Xe
First electron affinity: no stable anion

Cs
First electron affinity: 0.47 eV

Ba
First electron affinity: 0.14 eV

La
First electron affinity: 0.56 eV

Ce
First electron affinity: 0.60 eV

Pr
First electron affinity: 0.11 eV

Nd
First electron affinity: 0.097 eV

Eu
First electron affinity: 0.12 eV

Gd
First electron affinity: 0.21 eV

Tb
First electron affinity: 0.13 eV